RbSn2Br5 (I4/mcm) by PBE0 => theoretical Eg 3.82 eV; vs measured: optical gap 3.2 eV (powder, optical spectroscopy)
SnWO4 (Pnna) by AMSET without the carriers' screening of phonons (r2SCAN's bands fitted to HSE06's, with spin-orbit coupling) => μh (AMSET, 600 K) 1 cm²/Vs, p-type PF_max (AMSET, 600 K) 3.5 μW/(cm K²), thermoelectric power from AMSET for 10¹⁹ holes/cm³ at 600 K 544 μV K⁻¹, maximum p-type thermoelectric figure of merit at 600 K (assumed κL) 0.19, AMSET hole mobility along the second-best axis at 600 K 1 cm²/Vs, 1/τ_POP (holes, pure crystal, 600 K) 602.9 per ps
ZnMo2O7 (P21, monoclinic), chlorine atom occupying an oxygen lattice site (Cl_O), site 2a at 0.25 0.79 0.41 by DFT-HSE06 => (+1/0) defect level above the top of the valence band 3.25 eV, (+1/0) defect level below the bottom of the conduction band 1.60 eV, (0/-1) defect level above the top of the valence band 4.76 eV, (0/-1) defect level below the bottom of the conduction band 0.09 eV
Pnma Ru4Si3(001) on I4/m Ga2Te5(101) by r2SCAN+rVV10 with HSE06 band edges (remark: this method failed a lab check: a barrier's change between two metals on one substrate) => Schottky barrier Φn 1.15 eV, Schottky barrier Φp 0.340 eV
Sr5Ag2O8 (I4/mmm, tetragonal), at 600 K by DFT-r2SCAN => lattice contribution to the thermal conductivity parallel to a 2.4 W/m-K, lattice thermal conductivity κl in the b direction 2.4 W/m-K, κL,c 2.6 W/m-K
CrMoO4 (Cmm2, orthorhombic) by DFT-r2SCAN => E above hull 17 meV per atom, atomization energy per atom 5.66 eV per atom, ρ 5.65 g cm⁻³
Sr6SbAs2P (P21/c) by r2SCAN+rVV10 => electron DOS effective mass 0.22 m₀, Nc at 300 K 2.5e+18 per cm³, E_CB2 − E_CB1 0.38 eV, hole effective mass mh* 2.9 m₀, valence-band density-of-states effective mass 4.9 m₀, effective density of states in the valence band at 300 K 2.7e+20 per cm³
CaCoGe2 (Cmcm, orthorhombic) by DFT-r2SCAN => mean Bader charge on calcium atoms 1.35 e, mean Bader charge on cobalt atoms -0.49 e, mean Bader charge on germanium atoms -0.43 e